Computed values

| Compound | Space group | Case | Method | Remark | Result | measured |
|---|---|---|---|---|---|---|
| copper nickel palladium selenide (CuNiPdSe₄) | Imma, orthorhombic | - | r²SCAN | - | magnetic moment 0.14 μB/atom | - |
| iron cobalt silicide (FeCo₂Si₆) | P3̄m1, trigonal | - | r²SCAN | - | lowest plasma frequency of any direction 4.26 eV; highest plasma frequency of any direction 4.78 eV; plasma frequency along a 4.78 eV; plasma frequency along b 4.78 eV; plasma frequency along c 4.26 eV; root-mean-square Fermi velocity 4.75 10⁵ m/s | - |
| InP(111)B covered by CdAs₂(100) | - | - | r²SCAN+rVV10 | - | work of separation 1.05 J/m²; shortest distance across 2.35 Å; interface dipole -0.423 eV | - |
| ZnTiB₂O₆ | P2₁/c, monoclinic | Zn-on-Ti antisite (Zn_Ti) | r²SCAN with HSE06 band edges | further charges may be stable | zero phonon line (electron capture at charge -1) 2.68 eV; relaxation energy (electron capture at charge -1) 1.05 eV; mean phonon energy (electron capture at charge -1) 92 meV; lower bound on the Huang Rhys factor (electron capture at charge -1) 11.5; classical barrier to nonradiative capture (electron capture at charge -1) 0.63 eV; emission peak if radiative (electron capture at charge -1) 1.63 eV | - |
| Cu₂H₃F₆ | C2/c, monoclinic | - | r²SCAN + SOC | - | orbital moments (spins along [1 0 0.91], Cu) 0.034 μB; orbital moments (spins along b, Cu) 0.039 μB | - |
| Ti2Ta4Al3C3 | C2/c | - | r²SCAN | - | formation energy -0.70 eV/atom | - |
| zinc beryllium sulfide (Zn₃BeS₄) | R3m, rhombohedral | Ag atom occupying a Zn lattice site (Ag_Zn) | r²SCAN, against HSE06's band edges | - | defect's acceptor level, above the valence-band top 1.03 eV; defect's deepest level, from the nearer band edge 1.03 eV | - |
| AgScSi2O6 | C2/c | - | r²SCAN | - | gap slope with pressure 29.6 meV/GPa; calculated gap slope with log volume -3.59 eV; calculated least direct gap slope with log volume -2.81 eV; hydrostatic bulk modulus 121 GPa | - |
| Cs-Pb compound CsPb₁₂ | I4/mmm, tetragonal | - | r²SCAN | - | resistivity at 300 K of a square wire 8 nm wide in r2SCAN 106.8 μΩ cm | - |
| Ca-Pd-In compound Ca₂Pd₂In | C2/c, monoclinic | - | r²SCAN | - | shear modulus 26.1 GPa; Young's modulus 68.9 GPa; Poisson ratio 0.32; density 5.90 g/cm³; hydrostatic bulk modulus 63.3 GPa; universal anisotropy index 0.27 | - |
| magnesium mercury selenide (MgHg₃Se₄) | Pc, monoclinic | under uniaxial strain of +2% in the [001] direction | PBEsol | - | volume 28.4 Å³/atom | - |
| Ta₂C/SiGe(110) metal-semiconductor junction | - | - | r²SCAN with HSE06 band edges | this method failed its lab check | electron barrier 0.55 eV; hole barrier 0.48 eV | - |
| (100) Y₂SiS surface | I4₁/amd, tetragonal | 11.2 Å thin film | MS-PBEl | - | work function 3.59 eV | - |
| Ba6HfO8 | Fm-3m | - | r²SCAN | - | electronic permittivity 3.65; ionic permittivity 19.6; refractive index 1.91; birefringence 0.000; reflectance below the gap 0.098; electronic polarisability 34.9 Å³ per formula unit | - |
| lanthanum zinc titanium oxide (La₂ZnTiO₆) | P2₁/c, monoclinic | (010) slab, terminated by O over O and La | r²SCAN | - | outer atoms move out from slab middle (O) -0.27 Å | - |
| cesium sodium lead bromide (Cs₃Na₃PbBr₈) | R3̄m, rhombohedral | - | r²SCAN + SOC | - | valence spin splitting 0.00 meV; valence spin splitting coefficient α 0.00 eV Å; conduction spin splitting 0.00 meV; conduction spin splitting coefficient α 0.00 eV Å | - |
| Mo-Ni-Al compound MoNi₂Al | P4/mmm, tetragonal | - | r²SCAN | - | formation energy -0.31 eV/atom | - |
| calcium ruthenium oxide (Ca₂RuO₄) | I4/mmm, tetragonal | - | r²SCAN | - | field gradient Vzz (Ca) -3.34 ×10²¹ V/m²; field gradient's asymmetry (Ca) 0.00; quadrupole coupling size (Ca) 3.29 MHz; highest NQR line (Ca) 0.705 MHz; field gradient Vzz (Ru) -1.58 ×10²¹ V/m²; field gradient's asymmetry (Ru) 0.00 | - |
| VNi2Pt2 | C2/m | - | r²SCAN | - | mean Bader basin volume (V) 9.0 Å³; mean Bader basin volume (Ni) 10.8 Å³; mean Bader basin volume (Pt) 17.0 Å³ | - |
| Ca2CdTeO6 | R3 | - | PBEsol | - | lowest optical phonon at the zone centre (negative if imaginary) 120.4 cm⁻¹; mean electronic relative permittivity 4.230; long-wavelength refractive index (mean over directions) 2.057; birefringence (extraordinary less ordinary index) -0.019 | - |
| Zn4MnTe5 | P3m1 | - | r²SCAN+rVV10 | - | calculated least direct gap 1.69 eV; calculated band gap with spin-orbit coupling 1.47 eV | - |
| W₆La₄O₂₃F | P1̄, triclinic | - | HSE06 | - | calculated band gap with spin-orbit coupling 2.11 eV; density 6.58 g/cm³; energy above competing phases 45 meV/atom | - |
| Sr8Rh2N | C2/m | - | r²SCAN+rVV10 | - | mean Bader basin volume (Sr) 33.9 Å³; mean Bader basin volume (Rh) 51.0 Å³; mean Bader basin volume (N) 23.5 Å³ | - |
| CrVO4-type GaPO₄ | Cmcm, orthorhombic | - | r²SCAN+D3(BJ) | - | lowest optical phonon at the zone centre (negative if imaginary) 122.2 cm⁻¹; mean electronic relative permittivity 3.099; long-wavelength refractive index (mean over directions) 1.760 | GaPO4 (P3121): electronic permittivity 2.57 (optical); GaPO4 (quartz type, P3121): refractive index 1.603 (at 589 nm) |
| YPS | Pnma, orthorhombic | - | r²SCAN | - | hole mass (along a) 0.99 m_e; hole mass (along b) 1.1 m_e; hole mass (along c) 1.6 m_e | - |
| zirconium tungsten nitride (Zr₂WN₃) | P3̄m1, trigonal | - | PET-OMat-S (machine-learned potential) | without LO-TO splitting | highest zone-center phonon 547 cm-1 | - |
| Mg3GaSn2 | C2/c | - | r²SCAN | - | field gradient Vzz (Ga) 4.22 ×10²¹ V/m²; field gradient's asymmetry (Ga) 0.17; quadrupole coupling size (Ga) 17.4 MHz; highest NQR line (Ga) 8.76 MHz; field gradient Vzz (Sn) 13.2 ×10²¹ V/m²; field gradient's asymmetry (Sn) 0.28 | - |
| Pm6BiO12 | R-3 | - | HSE06 | 4f moments left out | sizes of the largest moments within atomic spheres (O) 0.18 μB | - |
| lithium scandium lead oxide (LiScPb₂O₆) | R3, rhombohedral | neutral native O interstitial (Oᵢ), periodic cell with 40 atoms | r²SCAN+rVV10 | - | calculated widest gap near the Fermi level 1.048 eV; calculated gap between filled and empty levels 1.048 eV | - |
| nickel manganese platinum oxide (Ni₂MnPtO₈) | P2/m, monoclinic | calculated at 600 K | r²SCAN+U | - | median free path (heat carriers) 17 nm; median speed (heat carriers) 3.3 km/s; median lifetime (heat carriers) 4.8 ps | - |
| Li₃AlMo₂O₁₄As₂ | P1̄, triclinic | - | r²SCAN | - | rms displacement along one axis at 298 K (Li) 0.164 Å; rms displacement along one axis at 298 K (Al) 0.070 Å; rms displacement along one axis at 298 K (Mo) 0.067 Å; rms displacement along one axis at 298 K (As) 0.065 Å; rms displacement along one axis at 298 K (O) 0.090 Å | - |
| a-ZrO₂–Al₂O₃ (89.5 mol% ZrO₂, 10.5 mol% Al₂O₃) | - | - | r²SCAN with HSE06's shift | a learned potential made the glass | calculated Tauc gap 5.250 eV; refractive index at 633 nm 2.105 | - |